Formula & Symmetry & Functional & Volume [Å³ per atom] & expt. \\
\hline
LuTiNO$_2$ & I2$_1$2$_1$2$_1$ & TM & 11.3 & - \\
Na$_2$Pd(NO$_2$)$_4$ & Pna2$_1$ & r²SCAN & 13.1 & volume = 13.28 Å³/atom (diffraction) \\
SrSiH & R-3m & r²SCAN & 19.9 & - \\
TaNb2HfC4 & P3m1 & BEEF-vdW & 13.7 & - \\
CuGa$_2$Te$_4$ & Ama2 & r²SCAN & 29.4 & - \\
strontium tetrasulfide (SrS$_4$) & C2/c & SevenNet-l3i5 (machine-learned potential) & 23.1 & - \\
TaPt$_3$ & P2$_1$/m & BEEF-vdW & 16.1 & volume = 15.35 Å³/atom (diffraction) \\
HfRu$_2$P$_2$ & I4/mmm & optB88-vdW & 14.9 & - \\
Ca$_2$AgBi & P4/mmm & r²SCAN+rVV10 & 27.2 & - \\
Ca$_2$Pt$_2$In & Immm & r²SCAN+SOC & 22.5 & - \\
In$_3$Pt$_2$ & C2/m & PBEsol & 19.8 & - \\
Cm$_2$SiI$_2$ & P-3m1 & r²SCAN+rVV10 & 33.7 & - \\